Computed values

1. Ca(OH)2 bilayer: r²SCAN+rVV10 (remark: this method failed a lab check: normal stiffness) layer-breathing force constant per unit area (K_z) 118.3 GPa/nm
2. In2MgS3Se [P1]: HSE06 computed lowest direct bandgap 2.755 eV
3. Ba2SiSe4 [P21/m], at 300 K: r²SCAN+rVV10 cubic anharmonic force as a percentage of the harmonic force at classical thermal displacements 19, four-phonon percentage of the total scattering rate of heat-carrying phonons 14, percent of lattice heat conduction due to interband phonon tunneling 14
4. Cs2F6InNa [Fm-3m], at 300 K: r²SCAN phonon frequency below which 50% of the heat is carried 37 cm-1, phonon frequency below which 90% of the heat is carried 100 cm-1
5. GaNV3 [Pm-3m]: r²SCAN color coordinate L* 76, a* value 0.00, b* -1, chroma in the CIE L*a*b* colour space 1
6. Ag5AuY6 [P2/m], (0 0 1) surface plane, 15.2 Å film: r²SCAN computed band-gap energy 0.00 eV
7. Cd2HgS3 [Cc]: r²SCAN+rVV10 and r²SCAN maximum e_33 over all directions 0.54 C/m2, maximum longitudinal piezoelectric coefficient d_33* 11.7 pC/N, largest shear piezoelectric strain coefficient 20.2 pC/N, abs(d_h) 0.1 pC/N, maximum longitudinal piezoelectric voltage coefficient g_33* 98.0 mV m/N, highest thickness coupling coefficient k_t² 2.7 %
8. β-N4Si3, C–C defect pair (CSi–CSi): HSE06 complex binding energy ((C_Si-C_Si)^+1 from C_Si^0 + C_Si^+1, > 0 is attractive) 0.76 eV, complex binding energy ((C_Si-C_Si)^0 from C_Si^0 + C_Si^0, > 0 is attractive) -0.11 eV, complex binding energy ((C_Si-C_Si)^-2 from C_Si^-2 + C_Si^0, > 0 is attractive) 2.01 eV
9. Fe2Si3Y [Cmcm]: r²SCAN computed band-gap energy 0.00 eV
10. Ni3Sn-type CdMg3: revTPSS lattice parameter along the a axis 6.246 angstrom, unit-cell parameter c 5.050 angstrom [experiment: a = 6.26, c = 5.07 Å (DO19)]
11. Co17La2 [R-3m], double counting: fixed, bands: pbesol, kelvin: 600: PBEsol+DMFT at 600 K with a fixed double counting, paramagnetic E_g (DMFT, paramagnetic) 0.0 eV, DMFT quasiparticle mass enhancement m*/m_b 2.23, DMFT Sommerfeld coefficient per mole of formula units 361.7 mJ/(mol K²), maximum persistent local magnetic moment along one axis in the paramagnetic state (DMFT) 0.90 μB, largest DMFT instantaneous on-site magnetic moment (z component) 1.65 μB
12. Pt3S8W [P-3m1]: r²SCAN (remark: doubtful: it includes the strain energy of another functional's geometry) formation energy per atom -0.47 eV atom⁻¹
13. CuMn5S8 [F-43m]: r²SCAN+SOC spin-only saturation magnetization μ₀M_s 0.46 T
14. In2S2Se2Zn [P1], electrons: HSE06+SOC peak relaxation-time-normalized power factor at 300 K 1.7 ×10¹⁰ W/(m K² s), peak relaxation-time-normalized power factor at 600 K 4.7 ×10¹⁰ W/(m K² s), peak relaxation-time-normalized power factor at 900 K 8.3 ×10¹⁰ W/(m K² s)
15. GaRh2Zr [I4/mmm]: PBEsol density of electronic states g(E) within roughly 0.2 eV on either side of the Fermi level 0.280 states/eV per atom, mean carrier speed at the Fermi energy 6.725 10⁵ m/s, Voigt–Reuss–Hill shear modulus 70.55 GPa, VRH-averaged elastic modulus E 189.5 GPa, elastic modulus C11 253.9 GPa, elastic modulus C12 173.1 GPa
16. Ge4Li4Pr3 [Immm]: r²SCAN bulk modulus 60 GPa
17. LiSmSn [P63mc]: r²SCAN bulk modulus 55 GPa
18. CaGe contact on ZnO (10-10): r²SCAN with HSE06 band edges (remark: this method failed its lab check) barrier height Φ_Bn -0.26 eV, barrier height Φ_Bp 2.76 eV
19. chalcopyrite AgGaS2 [I-42d]: optB88-vdW bulk modulus 63 GPa [experiment: bulk modulus 72.2 GPa (average of published measurements)]
20. Y2Zn17 [R-3m]: r²SCAN centroid of the Y-projected phonon DOS 134 cm-1, centroid of the Zn-projected phonon DOS 142 cm-1
21. As2MgSr2 [Ibam]: r²SCAN+rVV10 effective electron mass in the c direction 0.34 m₀, electron m* (∥ b) 0.41 m₀, electron mass parallel to the a-axis 0.95 m₀
22. Co8TaZr3 [R3m]: r²SCAN volume per atom 13.7 Å^3/atom
23. NaO6SbSr3 [R-3c], at 600 K: r²SCAN cubic anharmonic force as a percentage of the harmonic force at classical thermal displacements 23, four-phonon percentage of the total scattering rate of heat-carrying phonons 11, percent of lattice heat conduction due to interband phonon tunneling 19
24. Hg5SeS4 [P3m1]: r²SCAN+rVV10 ratio of bulk to shear moduli (K/G) 4.63, longitudinal wave speed c_L 3.16 km/s, v_t 1.29 km/s, average sound velocity 1.47 km/s, Debye temperature θ_D 147 K, minimum lattice thermal conductivity 0.36 W m⁻¹ K⁻¹